Simulation summary

PBEsol+DMFT at 600 K with a fixed double counting run on Ti3GeN2 (No. 194) finished: magnetic ions' share of the states at the poorer edge of the gap by DMFT, taken as 0 if there is no gap or a wide band sets it = 0.00 %, electronic heat capacity coefficient by DMFT = 7.02 mJ/(mol K²)
r2SCAN+DMFT at 600 K with a fixed double counting run on Sc10Ti13N27 (No. 12), double counting: fixed, bands: r2scan, kelvin: 600 finished: magnetic ions' share of the states at the poorer edge of the gap by DMFT, taken as 0 if there is no gap or a wide band sets it = 0.00 %, electronic heat capacity coefficient by DMFT = 10 mJ/(mol K²)
PBEsol+DMFT at 600 K with a fixed double counting run on Pr12Ni6Tl (Im-3) (remark: 4f levels left out) finished: magnetic ions' share of the states at the poorer edge of the gap by DMFT, taken as 0 if there is no gap or a wide band sets it = 0.00 %, electronic heat capacity coefficient by DMFT = 49.0 mJ/(mol K²)
PBEsol+DMFT at 600 K with a fixed double counting run on Ti6VFe5N2 (No. 166), double counting: fixed, bands: pbesol, kelvin: 600 finished: magnetic ions' share of the states at the poorer edge of the gap by DMFT, taken as 0 if there is no gap or a wide band sets it = 0.00 %, electronic heat capacity coefficient by DMFT = 83 mJ/(mol K²)
PBEsol+DMFT at 600 K with a fixed double counting run on Ta2Mn3Fe (No. 63) finished: magnetic ions' share of the states at the poorer edge of the gap by DMFT, taken as 0 if there is no gap or a wide band sets it = 0.00 %, electronic heat capacity coefficient by DMFT = 49.2 mJ/(mol K²)
PBEsol+DMFT at 600 K with a fixed double counting run on Zr3TiPb2N2 (No. 156) finished: magnetic ions' share of the states at the poorer edge of the gap by DMFT, taken as 0 if there is no gap or a wide band sets it = 0.00 %, electronic heat capacity coefficient by DMFT = 10.24 mJ/(mol K²)
r2SCAN+DMFT at 600 K with a fixed double counting run on NiSi2 (Fm-3m) finished: magnetic ions' share of the states at the poorer edge of the gap by DMFT, taken as 0 if there is no gap or a wide band sets it = 0.00 %, electronic heat capacity coefficient by DMFT = 1.89 mJ/(mol K²)
PBEsol+DMFT at 600 K run on Sr2RhO4 (I4/mmm) finished: magnetic ions' share of the states at the poorer edge of the gap by DMFT, taken as 0 if there is no gap or a wide band sets it = 0.00 %, electronic heat capacity coefficient by DMFT = 18.13 mJ/(mol K²); vs measured: Sr2RhO4 (I41/acd): Sommerfeld coefficient = 17.71 mJ/(mol K²) (from 1.5 to 7 K, from the heat capacity, on a single crystal)